CdGeNa2Se4 [I-42m, No. 121] / PBEsol / volume 23.6 Å³/atom
alpha-oxygen (O), at p = 4.5 GPa / sX-LDA / volume 11.5 Å³/atom
In4MnSe8Sn [R3m, No. 160] / r2SCAN+rVV10 / volume 25.9 Å³/atom
MgCd3S4 [P-43m] / HSE06 / volume 24.7 Å³/atom
CoLa2Si [R3m, No. 160] / r2SCAN / volume 28.0 Å³/atom
ordered Hf0.5Ti0.5VGe [I4mm, No. 107] / PBEsol / volume 15.4 Å³/atom
Sm2Ti2O5S2 [I4/mmm] / r2SCAN / volume 15.3 Å³/atom; vs lab value: volume = 15.22 Å³/atom (diffraction)
NbNiSi [Imma, No. 74] / r2SCAN / volume 13.0 Å³/atom
Cu5Sn [C2/m] / HSE06 / volume 13.6 Å³/atom
ordered AsSe1.5S0.5 [Cm, No. 8] / r2SCAN+D3(BJ) / volume 24.2 Å³/atom
BaIn2Pt2 [I4/mmm, No. 139], at p = 3 GPa / PBEsol / volume 22.9 Å³/atom
CaCuY2 [P4/mmm, No. 123] / TM / volume 28.3 Å³/atom
platinum(II) oxide [F-43m, No. 216] / OFR2 / volume 14.4 Å³/atom; vs lab value: PtO (P42/mmc): volume = 12.34 Å³/atom (diffraction)
ordered AgGa0.5Al0.5Se2 [I-4, No. 82] / PBEsol / volume 24.2 Å³/atom
Mo3S2Te4 [P3m1, No. 156], at p = 4.5 GPa / PET-MAD-S 1.6+D3(BJ) (machine-learned potential) / volume 21.1 Å³/atom
Cu12O4SZr12 [R3m, No. 160], NSP calculation / r2SCAN / volume 14.8 Å³/atom